With DFT (PBEsol), we obtain for triclinic Ba2Cd2Se3SO16 [P1, #1] an energy of mixing from BaCdS2O8 and BaCdSe2O8 in the R-3 structure of 1.801 meV/atom. Calculations on K5H3S5O14 [C2/m] with DFT (r2SCAN) yield an elastic constant (C44) of 7.5 GPa, an elastic constant (C55) of 7.0 GPa, an elastic constant (C66) of 12.0 GPa, an elastic constant (C15) of 1.8 GPa, an elastic constant (C25) of 7.1 GPa and an elastic constant (C35) of -0.3 GPa. With PBEsol+SOC, we obtain for cubic Ni2SiO4 [Fd-3m, #227] a largest spin moment on one atom of 1.552 μB and a largest orbital moment on one atom, in size of 0.156 μB. Measurements on Ni2SiO4 (Pnma) find an ordered moment of 2.08 μB (for Ni, the larger of two sites' moments, at 2 K, by neutron diffraction, on a powder). Calculations on hexagonal Ba2Pd [P63mc, #186] with r²SCAN+rVV10 yield a plasma frequency of 2.12 eV, a rms Fermi velocity of 4.26 ×10⁵ m/s, a resistivity times mean free path of 47.3 ×10⁻¹⁶ Ω m², a lowest plasma frequency of 2.06 eV, a highest plasma frequency of 2.25 eV and a resistivity times mean free path along best axis of 40.9 ×10⁻¹⁶ Ω m². Calculations on P-3m1 HfSe2(0001) on Cmm2 V2MoO8(010) with r²SCAN+rVV10 yield a work of separation of 0.29 J/m², a shortest distance across of 3.11 Å and an interface dipole of -0.71 eV. Calculations on orthorhombic ordered Mg1.5Zn0.5Cu [Cmmm, #65] with DFT (r2SCAN) yield a volume of 16 Å³ per atom. Calculations on monoclinic perovskite BiMnO3 [C2/c, #15] with SCAN yield a spin moment of Mn of 3.30 μB. In experiments on BiMnO3 (monoclinic perovskite, C2), the ordered moment is 3.2 μB (for Mn, 20 K, neutron powder diffraction). Calculations on a (110) slab of orthorhombic MgAlF5 [Immm, #71] (terminated by half a layer of F, with F and MgAlF2 beneath) with DFT (r2SCAN) yield a filled surface states above valence top of 1.09 eV and a tensile surface stress averaged over directions of 2.5 N/m. With r²SCAN+U, we obtain for MgCoO2 [P21/m] an energy above hull of 4 meV/atom and a density of 5.04 g/cm³. With r²SCAN+rVV10, we obtain for a Co(0001) contact to monolayer WS2 a unrelaxed work of separation of 1.097 J/m², a spacing of 2.257 Å, a work function of the contact of 5.186 eV and a change of vacuum level on adding the sheet of -0.635 eV. With r²SCAN+U, we obtain for BaY2CoO5 [Pnma] an electrons per atom (filled shells, Ba 5p) of 5.9, a band centre from the valence band top (filled shells, Ba 5p) of -11.68 eV, an electrons per atom (filled shells, Y 4d) of 1.3, a band centre from the valence band top (filled shells, Y 4d) of -3.14 eV, an electrons per atom (filled shells, Co 3d) of 7.2 and a band centre from the valence band top (filled shells, Co 3d) of -2.96 eV. With DFT (r2SCAN), we obtain for Na2MoO4 [Fddd] a gap slope with pressure of -10.9 meV/GPa, a theoretical gap slope with log volume of 0.40 eV, a theoretical least direct gap slope with log volume of 0.82 eV and a hydrostatic bulk modulus of 36.7 GPa. Calculations on tetragonal Sr2Pt4Ga3Sn [P-4m2, #115] with DFT (r2SCAN) yield a plasma frequency of 4.39 eV, a rms Fermi velocity of 5.76 ×10⁵ m/s, a resistivity times mean free path of 15.7 ×10⁻¹⁶ Ω m², a lowest plasma frequency of 2.69 eV, a highest plasma frequency of 5.03 eV and a resistivity times mean free path along best axis of 12.1 ×10⁻¹⁶ Ω m². With DFT (r2SCAN), we obtain for orthorhombic Sr3MnN3 [Cmcm, #63] (evaluated at temperature T = 300 K) a median free path (heat carriers) of 36 nm, a median speed (heat carriers) of 2.5 km/s and a median lifetime (heat carriers) of 11 ps. Calculations on Ga-site Si (Si_Ga) in triclinic AgZn3GaS5 [P1, #1] (lattice site 1a (0.51 0.73 0.2), growth environment most favourable for its incorporation) with r²SCAN with HSE06 band edges yield a formation energy with Fermi level at valence band top (charge +1) of -0.96 eV and a formation energy with Fermi level at valence band top (charge -1) of 4.58 eV. With sX-LDA, we obtain for fcc Ar (at 3 gigapascals) (remark: doubtful) a hole mass (harmonic mean over directions) of 1.748 m_e.